Simulation summary

At the r2SCAN+rVV10 level, CsTh2Te6 [Amm2] shows an atomic volume of 38.1 A^3/atom.
At the GGA-PBE level, LiZr<sub>5</sub>Sb<sub>3</sub> [P6<sub>3</sub>/mcm] shows an atomic volume of 21.1 A^3/atom.
At the an optimally tuned hybrid with spin-orbit coupling level, caesium dichloroiodide (CsICl<sub>2</sub>) [R-3m] shows a calculated band-gap energy of 4.77 eV.
At the r²SCAN level, ScPtGa [P-62m] shows a formation enthalpy of -1.15 eV per atom.
At the GW (G0W0@PBE) level, MgZn<sub>2</sub>S<sub>3</sub> [P3m1] shows a calculated E<sub>g</sub>^dir of 3.639 eV.
According to r2SCAN with independent particles and HSE06's gap, where absorption reaches 1 per μm, cesium hexachlorotantalate(V) (CsTaCl<sub>6</sub>) [C2/c] (gap: HSE06, wavelength: 589, thickness: 500) has an E(α = 1 μm⁻¹) of 4.10 eV.
According to r2SCAN+rVV10, Mg(SO3F)2·2H2O [P21/c] has an atomic volume of 12.0 A^3/atom.
According to r²SCAN, BaTe<sub>2</sub>O<sub>7</sub> [C2/c] has an atomic volume of 13.3 A^3/atom.
At the Boltzmann equation in PET-OMAD, on a structure that the potential relaxed and DFT didn't level, HfSeS [P-3m1] (temperature: 300) shows a mean LTC at 300 K (phonon Boltzmann equation, machine-learned force field) of 6.65 W m⁻¹ K⁻¹, a phonon thermal conductivity in the direction of highest conductivity at 300 K from Boltzmann transport calculations with an ML potential of 9.70 W m⁻¹ K⁻¹, a lowest directional lattice thermal conductivity at 300 K from the Boltzmann transport equation with a machine-learning interatomic potential of 0.53 W m⁻¹ K⁻¹, a MLIP-based Boltzmann-transport lattice thermal conductivity anisotropy (highest/lowest direction) at 300 K of 18.25, an isotopically pure mean κ<sub>L</sub> at 300 K (MLIP, BTE) of 6.70 W m⁻¹ K⁻¹ and a mode-averaged relative phonon linewidth ⟨Γ/ω⟩ (MLFF + BTE, 300 K) of 2.9 %.
At the DFT-LDA level, ordered Ga<sub>0.5</sub>Al<sub>0.5</sub>N [P4/mmm] shows a wavenumber of the lowest-lying optical phonon at the Brillouin zone centre (negative if imaginary) of 238.7 cm⁻¹.
According to r2SCAN+U, NiMnAl<sub>2</sub>O<sub>6</sub> [R3] has a volumetric mass density of 4.87 g cm⁻³ and a decomposition energy (negative if stable) of 53 meV atom⁻¹.
According to r²SCAN, Mn<sub>2</sub>Fe<sub>2</sub>Co<sub>3</sub>Ni [P4/mmm] has a formation enthalpy of -0.25 eV per atom.
According to MACE-MPA-0 (machine-learned potential), a neutral vacant O site (VO) (site 2 of 8) in ordered Ge<sub>0.5</sub>Sn<sub>0.25</sub>Si<sub>0.25</sub>O<sub>2</sub> [P1] (36-atom supercell, referenced to the pure elements) has a formation enthalpy of 3.67 eV.
At the r2SCAN+rVV10 level, CuGa [Cmcm] shows a formation enthalpy of -0.02 eV per atom.
According to GGA-PBEsol, the neutral O self-interstitial (O<sub>i</sub>) in nickel monoxide (NiO) [R-3m] (simulation box of 28 atoms) has a M<sub>tot</sub> per cell of 0.000 μ_B and a highest spin magnetic moment among all atomic sites of 1.192 μ_B.
At the GGA-PBEsol level, antifluorite magnesium stannide [Fm-3m] shows a K<sub>0</sub> of 44 GPa. When Mg2Sn (Fm-3m) is measured, the bulk modulus is 41.3 GPa (single crystal, from measured single-crystal elastic constants).